Calculated properties

Sc₄SnSe₃ [P4/nmm] | r²SCAN+rVV10 | magnetic moment per atom 0.00 μ_B/atom
Sc2Ga2Al [Fdd2] | r²SCAN | plasma frequency ωp 3.26 eV | Fermi velocity vF (rms) 3.35 ×10⁵ m/s | bulk resistivity × electron mean free path 16.7 ×10⁻¹⁶ Ω m² | min. plasma freq. 2.39 eV | largest intraband plasma frequency 3.81 eV | ρλ product along the best axis 12.9 ×10⁻¹⁶ Ω m²
Cu₂Ga₂Se₃S [C2] | r²SCAN | elastic constant C11 117 GPa | elastic constant C12 59.5 GPa | elastic constant C13 43.5 GPa | elastic constant C22 101 GPa | elastic constant C23 59.3 GPa | elastic constant C33 118 GPa
Cs2TlScF6 [Fm-3m] | r²SCAN | electron effective mass 1.10 m_e
LaPtAs [I4₁md] | r²SCAN | ρλ product along the least favorable axis 82.1 ×10⁻¹⁶ Ω m²
ferrous sulfide [P4/nmm], ε_[100] = +2%, uniaxial | r²SCAN+D3(BJ) | lowest zone-centre optic mode frequency (negative when imaginary) 259.7 cm^-1
YRh₃C [Pm3̄m] | HSE06 with spin–orbit coupling | ratio of electrical conductivity to relaxation time at 300 K without doping 75 ×10¹⁸ per Ω m s | ratio of electrical conductivity to relaxation time at 600 K without doping 76 ×10¹⁸ per Ω m s | ratio of electrical conductivity to relaxation time at 900 K without doping 80 ×10¹⁸ per Ω m s
C₁₄H₁₄CoN₂O₈ [P1̄] | r²SCAN+rVV10 | elastic constant C11 44.3 GPa | elastic constant C12 17.8 GPa | elastic constant C13 28.6 GPa | elastic constant C22 25.4 GPa | elastic constant C23 24.2 GPa | elastic constant C33 163 GPa
MgNi₄O₈ [R3̄m], at a temperature of 600 K | r²SCAN+U | κL,a 19 W/(m·K) | κ_lat (b axis) 19 W/(m·K) | κ_lat (c axis) 4.2 W/(m·K)
a-Si₀.₇₄₁C₀.₁₂₃N₀.₁₃₆:H (19 at.% H, density 2.290 g/cm³) | r²SCAN+rVV10 (remark: a learned potential made the glass; the alloy has partly unmixed) | Cahill-Pohl minimum thermal conductivity at 300 K 1.2 W/(m·K) | Cahill-Pohl minimum thermal conductivity at high temperature 1.5 W/(m·K) | longitudinal speed of sound 7.58 km/s | shear wave speed 4.37 km/s
BePbSn₂Te₄ [P2/m] | r²SCAN | average Be-site bond length (6 nearest neighbors) 2.907 Å
SrPt3P [P4/nmm] | r²SCAN | ε2 at 0.5 eV excluding the intraband (Drude) term 19 | ε2 at 0.75 eV excluding the intraband (Drude) term 31 | ε2 at 1 eV excluding the intraband (Drude) term 29 | ε2 at 1.25 eV excluding the intraband (Drude) term 26 | ε2 at 1.5 eV excluding the intraband (Drude) term 24 | ε2 at 2 eV excluding the intraband (Drude) term 23
BaIrSi2 [R-3m] | r²SCAN | closest Ir–Si contact distance 2.45 Å | closest Ba–Si contact distance 3.34 Å
AgH₄WNO₄ [I4̄] | PET-OMAD-S+D3(BJ) (machine-learned potential) (remark: without LO-TO splitting) | top zone-centre optical mode 3180 cm^-1
MgZrN₂ [R3̄m], magnesium self-interstitial (Mgᵢ) | r²SCAN with HSE06 band edges (remark: further charges may be stable) | (+2/+1) defect level above the top of the valence band 2.03 eV | (+2/+1) defect level below the bottom of the conduction band 0.01 eV | donor ionization energy (+1/0) 0.00 eV
LaCu₂Zn₂ [I4/mmm] | LDA | near-Fermi-level density of states (DOS, window half-width ≈ 0.2 eV) 0.679 states/eV per atom
AlTeF [Pbca] | r²SCAN+rVV10 | volume 23.9 A^3/atom
TiCo3Ga2 [P-3m1] | r²SCAN (remark: metallic, and in good metals electrons carry most of the heat) | K/G 1.73 | speed of longitudinal sound waves 6.12 km/s | vt 3.49 km/s | average sound velocity 3.88 km/s | θD 504 K | theoretical minimum κL 1.4 W/(m·K)
In₂Ga₂AsSb₃ [Pmm2], +1% isotropic strain within the (100) plane | HSE06 | calculated band-gap energy 0.00 eV
CdZn₄Se₅ [I4̄m2], zinc self-interstitial (Znᵢ), growth conditions giving the lowest defect formation energy | r²SCAN with HSE06 band edges (remark: further charges may be stable) | defect formation energy E^f for a mid-gap Fermi level 1.37 eV
Bi2O3 [P-421c], Er on Bi's site, in the growth that favours it most | r²SCAN with HSE06 band edges (remark: further charges may be stable) | energy of formation for net charge 0 with the electron chemical potential at the VBM 0.84 eV
PdSiS₃ [C2/m], (201̄) face | r²SCAN | surface IP 6.18 eV
21R-SiC [R3m] | MS1 | volume 10.4 A^3/atom; vs experiment: SiC (P3m1): volume 10.33 Å³/atom (diffraction)
Mg2Rh4AlGe [P4/mmm] | r²SCAN | ρλ product along the least favorable axis 21.5 ×10⁻¹⁶ Ω m²